{"compound": "C2S2Sc3Y", "space_group": "P3m1, trigonal", "system": "neutral C-on-S antisite (CS) (next to 6 Sc), periodic cell with 32 atoms", "method": "DFT (PBEsol)", "mean density of states in a window of roughly ±0.4 eV centred on EF [states/eV per atom]": 0.332}
{"compound": "L12 CrPt3", "space_group": "Pm-3m, cubic", "system": "Cr-site Pd (PdCr), dopant: Pd, 25%", "method": "r2SCAN meta-GGA", "mean density of states in a window of roughly ±0.4 eV centred on EF [states/eV per atom]": 1.172, "near-EF spin polarization [%]": 36.64, "total spin magnetic moment of the cell [Bohr magnetons]": 9.07, "maximum local spin moment [Bohr magnetons]": 3.192}
{"compound": "Al2N6Ti5V3", "space_group": "P3m1, trigonal", "method": "vdW-DF", "mean density of states in a window of roughly ±0.4 eV centred on EF [states/eV per atom]": 0.542}
{"compound": "Hf3Te2", "space_group": "I4/mmm, tetragonal", "system": "Hf-site Ti (TiHf) (10-fold site), dopant: Ti, 6.67%", "method": "r2SCAN+rVV10", "mean density of states in a window of roughly ±0.4 eV centred on EF [states/eV per atom]": 0.556}
{"compound": "AlCd3P2Ti12", "space_group": "P-6, hexagonal", "method": "rMS-RPBEl", "mean density of states in a window of roughly ±0.4 eV centred on EF [states/eV per atom]": 1.202, "energy relative to the composition-weighted average of Ti6Cd2P and Ti6Al2P in their P-62m forms [meV/atom]": 6.569}
{"compound": "BiCd2CsRbSb", "space_group": "Pma2, orthorhombic", "system": "(2,2) superlattice", "method": "OFR2", "remark": "doubtful: the k-mesh, or the interpolation on it, may be too coarse", "mean density of states in a window of roughly ±0.4 eV centred on EF [states/eV per atom]": 0.137}
{"compound": "B2Co3Zn2", "space_group": "Cmmm, orthorhombic", "system": "ferromagnetic", "method": "DFT (PBEsol)", "mean density of states in a window of roughly ±0.4 eV centred on EF [states/eV per atom]": 0.754, "near-EF spin polarization [%]": -30.07, "maximum local spin moment [Bohr magnetons]": 0.851}
{"compound": "Al3Ir2La", "space_group": "Cmcm, orthorhombic", "method": "DFT (PBEsol)", "mean density of states in a window of roughly ±0.4 eV centred on EF [states/eV per atom]": 0.465}
{"compound": "CoCr3Nb2", "space_group": "R-3m, rhombohedral", "method": "r2SCAN+rVV10", "mean density of states in a window of roughly ±0.4 eV centred on EF [states/eV per atom]": 1.296}
{"compound": "CaIr2Zr", "space_group": "P4/mmm, tetragonal", "system": "neutral Ca-on-Zr antisite (CaZr), periodic cell with 32 atoms", "method": "r2SCAN+SOC", "mean density of states in a window of roughly ±0.4 eV centred on EF [states/eV per atom]": 0.355}
{"compound": "GaHf4In", "space_group": "C2/m, monoclinic", "method": "BEEF-vdW", "mean density of states in a window of roughly ±0.4 eV centred on EF [states/eV per atom]": 0.517}
{"compound": "Hf2SnSe4Te2", "space_group": "C2/m", "method": "DFT-LDA", "mean density of states in a window of roughly ±0.4 eV centred on EF [states/eV per atom]": 0.368}
{"compound": "Pd2AuZn", "space_group": "P4/mmm", "method": "HSE06 hybrid DFT", "mean density of states in a window of roughly ±0.4 eV centred on EF [states/eV per atom]": 0.234, "isotropic shear modulus μ (Hill approximation) [GPa]": 37.42, "Hill-averaged Young's modulus [GPa]": 103.6, "C11 [GPa]": 209.8, "C12 [GPa]": 86.76, "C13 [GPa]": 148.1}
{"compound": "CoFeBi2O8", "space_group": "Cmmm", "system": "+0.75% biaxial strain in the (100) plane", "method": "r2SCAN meta-GGA", "mean density of states in a window of roughly ±0.4 eV centred on EF [states/eV per atom]": 0.214, "near-EF spin polarization [%]": -13.42, "maximum local spin moment [Bohr magnetons]": 2.181, "strain-induced change in total energy [meV/atom]": 1.230, "mean in-plane normal stress in the tension-positive convention [GPa]": 2.644}
{"compound": "Ir2SrZn", "space_group": "R-3m, rhombohedral", "system": "Ir-site Ni (NiIr), 1 out of 16", "method": "HSE06 hybrid DFT", "mean density of states in a window of roughly ±0.4 eV centred on EF [states/eV per atom]": 0.424}
{"compound": "Fe6MoTi5", "space_group": "Immm, orthorhombic", "system": "+3.6% uniaxial strain parallel to [100]", "method": "WC", "mean density of states in a window of roughly ±0.4 eV centred on EF [states/eV per atom]": 0.785, "near-EF spin polarization [%]": 39.39, "maximum local spin moment [Bohr magnetons]": 0.653}
{"compound": "As2La2Pd", "space_group": "P6_3/mmc, hexagonal", "system": "Pd-site Ni (NiPd), 1 out of 6", "method": "r2SCAN meta-GGA", "mean density of states in a window of roughly ±0.4 eV centred on EF [states/eV per atom]": 0.227}
{"compound": "La2AgZn4Ge3", "space_group": "C222", "system": "Sn substituting for Ge (4-fold site), 1 in 9", "method": "TM", "mean density of states in a window of roughly ±0.4 eV centred on EF [states/eV per atom]": 0.292}
{"compound": "Ti8Al", "space_group": "I4/mmm", "system": "Hf substituting for Ti (next to 2 Al and 10 Ti), 1 in 24", "method": "DFT (PBEsol)", "mean density of states in a window of roughly ±0.4 eV centred on EF [states/eV per atom]": 1.316}
{"compound": "Th3P4-type La3Te4", "system": "+1% uniaxial strain parallel to [110]", "method": "r2SCAN meta-GGA", "mean density of states in a window of roughly ±0.4 eV centred on EF [states/eV per atom]": 0.792, "strain-induced change in total energy [meV/atom]": 0.611, "σ_uniaxial (tensile > 0) [GPa]": 0.562}
{"compound": "Cr4HfTa", "space_group": "F-43m, cubic", "method": "TM", "mean density of states in a window of roughly ±0.4 eV centred on EF [states/eV per atom]": 0.697}
{"compound": "MnTe", "space_group": "P63/mmc", "method": "PBEsol+SOC", "remark": "not the ground state", "mean density of states in a window of roughly ±0.4 eV centred on EF [states/eV per atom]": 1.017, "maximum local spin moment [Bohr magnetons]": 3.448, "max. abs. orbital moment on a single atom [Bohr magnetons]": 0.051, "experimental value": "ordered moment = 4.62 μB (for Mn, at 2 K, by neutron diffraction, on a single crystal)"}
{"compound": "TiVPd8", "space_group": "P4/m", "method": "r2SCAN+SOC", "mean density of states in a window of roughly ±0.4 eV centred on EF [states/eV per atom]": 0.842, "maximum local spin moment [Bohr magnetons]": 1.913, "max. abs. orbital moment on a single atom [Bohr magnetons]": 0.005}
{"compound": "Pt4Cu3AgBi8", "space_group": "P-3m1", "method": "DFT (PBEsol)", "mean density of states in a window of roughly ±0.4 eV centred on EF [states/eV per atom]": 0.405, "energy relative to the composition-weighted average of PtAgBi2 and PtCuBi2 in their P-3m1 forms [meV/atom]": 10.57}